r²SCAN run on CaMg2Sb2 [P-3m1, no. 164] finished: ρ_calc = 3.876 g/cc, mean nearest-neighbor separation = 2.932 Å, unit-cell edge length a = 4.660 Å, lattice constant c = 7.567 Å, mean separation ⟨d⟩ between antimony and its 7 closest neighbors = 3.038 Å; vs experiment: density = 3.95 g/cm³ (Al2CaSi2 type, direct density measurement), a = 4.649, c = 7.561 Å (polycrystal, powder X-ray diffraction)
r²SCAN+U run on Li2CuO2 [Immm, no. 71] finished: ρ_calc = 3.74 g/cc, decomposition energy ΔE_d (compound minus competing phases) = -48 meV/atom; vs experiment: density = 3.68 g/cm³ (single crystal, X-ray diffraction)
r²SCAN+rVV10 run on HfO2–La2O3–SiO2 glass (83.9 mol% HfO2, 7.5 mol% La2O3, 8.6 mol% SiO2) (remark: a learned potential made the glass) finished: density d = 8.35 g/cc
GGA-PBEsol run on Pt2Si3 [P63/mmc, no. 194] finished: ρ_calc = 9.97 g/cc, decomposition energy ΔE_d (compound minus competing phases) = 6 meV/atom, DOS at the Fermi level = 0.27 per eV per atom
r²SCAN run on Ca2IrO4 [I41/acd, no. 142] finished: ρ_calc = 6.33 g/cc
r²SCAN run on NbSiBi [P4/nmm, no. 129] finished: ρ_calc = 9.328 g/cc, mean nearest-neighbor separation = 2.744 Å, unit-cell edge length a = 3.727 Å, lattice constant c = 8.455 Å, mean Bi-site bond distance (CN = 9) = 3.168 Å
r²SCAN run on Lu3Sb5O12 [I-43m] finished: ρ_calc = 7.25 g/cc, decomposition energy ΔE_d (compound minus competing phases) = -39 meV/atom, cohesive energy = 5.37 eV per atom
r²SCAN+rVV10 run on VSe3 [P21/m, no. 11] finished: ρ_calc = 5.48 g/cc
r²SCAN run on CeTaNb2C4 [R-3m] finished: ρ_calc = 9.33 g/cc, decomposition energy ΔE_d (compound minus competing phases) = 34 meV/atom, cohesive energy = 7.48 eV per atom, DOS at the Fermi level = 0.39 per eV per atom
r²SCAN run on Na2ZnSiO4 [Pc, no. 7] finished: ρ_calc = 3.39 g/cc, decomposition energy ΔE_d (compound minus competing phases) = -19 meV/atom, cohesive energy = 4.79 eV per atom; vs experiment: density = 3.4 g/cm³ (single crystal)
HSE run on Na3SeO4F [I4/mcm] finished: ρ_calc = 3.220 g/cc, mean nearest-neighbor separation = 1.993 Å, unit-cell edge length a = 6.583 Å, lattice constant c = 10.99 Å, avg. 1NN shell distance (Na site) = 2.564 Å
optB86b-vdW run on Ba2Sr2BiSbTe [P212121, no. 19] finished: ρ_calc = 5.64 g/cc, decomposition energy ΔE_d (compound minus competing phases) = 9 meV/atom
GGA-PBEsol run on VFeCoRh [Pmmm, no. 47] finished: ρ_calc = 9.618 g/cc, mean nearest-neighbor separation = 2.535 Å, unit-cell edge length a = 3.575 Å, cell length b = 3.595 Å, lattice constant c = 3.609 Å, mean Rh-site bond distance (CN = 12) = 2.541 Å
r²SCAN+rVV10 run on Ge7Sb24Se69 glass (at.%) (remark: a learned potential made the glass) finished: volumetric mass density = 4.932 g/cc, elastic modulus (E) = 19.515 GPa, average coordination number Z = 2.450, average nearest-neighbor bond length = 2.548 Å, formation energy per atom = -0.137 eV per atom
MS2 run on SrMgAg2 [P63/mmc, no. 194] finished: ρ_calc = 5.30 g/cc, DOS at the Fermi level = 0.47 per eV per atom
HSE run on Ba2LaRuO6 [P-1, no. 2], at a pressure of 16 GPa (remark: not the ground state) finished: ρ_calc = 7.205 g/cc, mean nearest-neighbor separation = 2.093 Å, shortest bond length from O to its first coordination sphere = 1.903 Å, (V − V_0)/V_0 = -9.319 %
r²SCAN+rVV10 run on α-GeSe [Pnma, no. 62], spin-restricted finished: ρ_calc = 5.32 g/cc, cohesive energy = 3.59 eV per atom; vs experiment: GeSe (Pnma): density = 5.6 g/cm³, cohesive energy = 642 kJ/mol (heats of formation)
r²SCAN run on Ti5Al2CN2 [R3m, no. 160] finished: ρ_calc = 4.40 g/cc, decomposition energy ΔE_d (compound minus competing phases) = 3 meV/atom, cohesive energy = 6.02 eV per atom, DOS at the Fermi level = 0.46 per eV per atom
GGA-PBEsol run on LaCuIn [P63/mmc] finished: ρ_calc = 7.615 g/cc, mean nearest-neighbor separation = 2.913 Å, unit-cell edge length a = 4.742 Å, lattice constant c = 7.104 Å, mean La-site bond distance (CN = 14) = 3.305 Å
GGA-PBEsol run on Pb2Sn4TeSSe4 [Cmmm, no. 65] finished: ρ_calc = 6.843 g/cc, mean nearest-neighbor separation = 2.956 Å, unit-cell edge length a = 6.051 Å, cell length b = 18.09 Å, lattice constant c = 6.052 Å, mean separation ⟨d⟩ between sulfur and its 6 closest neighbors = 2.992 Å
r²SCAN run on Fe62Co14Ni7B17 glass (at.%) (remark: a learned potential made the glass) finished: density d = 7.64 g/cc
r²SCAN+rVV10 run on Nd3TaO7 [Cmcm] finished: ρ_calc = 7.72 g/cc, decomposition energy ΔE_d (compound minus competing phases) = -32 meV/atom
r²SCAN run on TaVB3 [Cmcm, no. 63] finished: ρ_calc = 9.64 g/cc, decomposition energy ΔE_d (compound minus competing phases) = 19 meV/atom, cohesive energy = 7.05 eV per atom, DOS at the Fermi level = 0.35 per eV per atom
r²SCAN+rVV10 run on Mg4Te3S [Amm2, no. 38] finished: ρ_calc = 3.38 g/cc, decomposition energy ΔE_d (compound minus competing phases) = 84 meV/atom, cohesive energy = 3.33 eV per atom